{"compound": "orthorhombic GaNpBr4", "space_group": "Imma, no. 74", "method": "HSE06", "calculated least direct gap [eV]": 3.00}
{"compound": "B2P2O7F2", "space_group": "R-3", "method": "HSE06", "calculated least direct gap [eV]": 9.23}
{"compound": "hexagonal LaSeF", "space_group": "P63/mmc, no. 194", "measured": "band gap 2.81 eV (powder, diffuse reflectance)", "method": "HSE06", "calculated least direct gap [eV]": 2.62, "calculated band gap with spin-orbit coupling [eV]": 2.47, "calculated least direct gap with spin-orbit coupling [eV]": 2.47}
{"compound": "Cs3InP2", "space_group": "P-1", "method": "HSE06", "calculated least direct gap [eV]": 1.39, "calculated band gap with spin-orbit coupling [eV]": 1.39}
{"compound": "monoclinic Sn2VO5", "space_group": "P21/c, no. 14", "method": "r2SCAN+U+rVV10", "calculated least direct gap [eV]": 0.80}
{"compound": "tetragonal NaLi2VS4", "space_group": "I-42m, no. 121", "method": "r2SCAN", "calculated least direct gap [eV]": 1.92}
{"compound": "monoclinic Ge(TeO3)2", "space_group": "P21/c, no. 14", "method": "r2SCAN", "calculated least direct gap [eV]": 4.53, "calculated band gap with spin-orbit coupling [eV]": 4.39}
{"compound": "weberite Ca2Sb2O7", "measured": "optical gap 4.5 eV (from a Tauc plot, at an unstated temperature, by diffuse reflectance, on a powder)", "method": "r2SCAN", "calculated least direct gap [eV]": 3.03, "calculated band gap with spin-orbit coupling [eV]": 2.74}
{"compound": "CdBeS2", "space_group": "I-42d", "method": "HSE06", "calculated least direct gap [eV]": 3.53, "calculated band gap with spin-orbit coupling [eV]": 3.52}
{"compound": "elpasolite Cs2NaLuCl6", "space_group": "Fm-3m", "method": "HSE06", "calculated least direct gap [eV]": 6.89, "calculated band gap with spin-orbit coupling [eV]": 6.82}
{"compound": "monoclinic GeBrF", "space_group": "P21/m, no. 11", "method": "r2SCAN+rVV10", "calculated least direct gap [eV]": 3.02}
{"compound": "SmSI-type HfNCl", "measured": "smallest direct gap 4.0 eV (powder, optical spectroscopy), band gap 3.5 eV (β, indirect, approximate)", "method": "GW (G₀W₀@r2SCAN)", "calculated least direct gap [eV]": 3.86, "quasiparticle weight at valence top": 0.79, "quasiparticle weight at conduction bottom": 0.82, "calculated band gap with spin-orbit coupling [eV]": 3.55, "calculated least direct gap with spin-orbit coupling [eV]": 3.84}